| Formula | Space group | Case | Method | Result | measured |
|---|---|---|---|---|---|
| tetragonal CuGaGeS$_4$ | I-4 | - | r²SCAN | high-frequency dielectric constant ε$_∞$ (r2SCAN) 6.73 | - |
| cubic Pd | Fm-3m | +2.25% (001) biaxial strain | r²SCAN | average volume per atom 15.0 Å³/atom | unstrained Pd (Fm-3m): volume = 14.71 Å³/atom (diffraction) |
| B20 FeSi | - | - | MS2 | theoretical E$_g$^dir 0.624 eV | smallest direct gap = 0.07 eV (cubic FeSi (B20), single crystal, 7 K, spectroscopic ellipsometry) |
| GaP, doped with 10^17.35 cm⁻³ Mg, grown at 900 °C with anion share 0.4 and 10^−1 bar of hydrogen, annealed at 550 °C | - | - | HSE (33% exact exchange) defect energies in mass action | base-10 logarithm of the hole concentration per cm³ 17.31 | - |
| tetragonal Cd$_2$ZrCl$_5$ | I4/m | - | r2SCAN+D4 | crystallographic density D$_x$ 3.47 g/cc; formation energy with respect to competing phases 174 meV per atom; electronic DOS g(E$_F$) 0.07 per eV per atom | - |
| K2UO4 | I4/mmm | element: O | r²SCAN | average screening contribution to the O 1s shift 1.34 eV | - |
| tetragonal AcTiRh | P4/nmm | - | r²SCAN | crystallographic density D$_x$ 8.77 g/cc; formation energy with respect to competing phases 111 meV per atom; cohesive energy 5.07 eV/atom; electronic DOS g(E$_F$) 1.13 per eV per atom | - |
| Heusler ScNi$_2$Sn | Fm-3m | - | LDA | density of electronic states g(E) within roughly 0.2 eV on either side of the Fermi level 0.615 states/eV per atom; mean carrier speed at the Fermi energy 3.790 10⁵ m/s | - |
| tetragonal NaBi | P4/mmm | - | PET-OMAD-S (machine-learned potential) | average volume per atom 27.8 Å³/atom | - |
| orthorhombic K$_2$NaGaP$_2$ | Ibam | - | DD-r2SCANH with spin-orbit coupling | DD-r²SCANH E$_g$(min. direct) − E$_g$(fundamental) 0.06 eV | - |
| Lu | P63/mmc | at 8 GPa | PET-MAD-S 1.6 (machine-learned potential) | average volume per atom 24.4 Å³/atom | Lu (P63/mmc) at ambient pressure: volume = 29.69 Å³/atom (diffraction) |
| Hf2ZrS3Se3 | Cm | sheet, 1 layer | PET-OMAD-S+D3(BJ) (machine-learned potential) | cleaving energy 0.69 J m-2 | - |
| cubic K$_2$CuCrF$_6$ | Fm-3m | - | r²SCAN | largest atomic magnetic moment 2.49 μB; saturation magnetization 0.00 T; energy change from FM to the most stable non-FM ordering -0.8 meV per magnetic atom | - |
| RbLuSe2 | R-3m | - | r2SCAN+rVV10 | crystallographic density D$_x$ 6.02 g/cc; formation energy with respect to competing phases -187 meV per atom; cohesive energy 4.68 eV/atom | - |
| PKU-5 (Al4B6O15) | - | - | r²SCAN | magnetic moment 0.00 μ_B/atom | - |
| CaWMoO7 | Pma2, no. 28 | - | r²SCAN | average volume per atom 15.9 Å³/atom | - |
| cubic Mg$_3$SbN | Pm-3m | - | r²SCAN | average volume per atom 16.5 Å³/atom | - |
| CsTlCl2 | Fm-3m | - | HSE | theoretical smallest direct band-gap energy E$_g$,dir 5.21 eV | - |
| tetragonal NaZn$_4$P$_3$ | P4/mmm | - | rev-vdW-DF2 | enthalpy of formation -0.22 eV/atom | - |
| ScYAl2N4 | R3m | - | PET-MAD-S 1.6 (machine-learned potential) | bulk modulus B 201 GPa | - |
| triclinic SrTh(PO$_4$)$_2$ | P-1 | temperature: 300 | r²SCAN | c-axis lattice thermal conductivity at 300 K from the Boltzmann transport equation with r2SCAN 2.60 W m⁻¹ K⁻¹ | - |
| hexagonal Au$_7$P$_{10}$I | P-62m | - | r²SCAN | crystallographic density D$_x$ 7.96 g/cc; formation energy with respect to competing phases 15 meV per atom; cohesive energy 3.46 eV/atom | - |
| rhombohedral Ca$_2$Ni$_3$F$_{12}$ | R-3 | - | r2SCAN+U | crystallographic density D$_x$ 3.71 g/cc; formation energy with respect to competing phases 10 meV per atom | - |
| orthorhombic NaAuSe | Pmma | - | r2SCAN+rVV10 | average volume per atom 25.2 Å³/atom | - |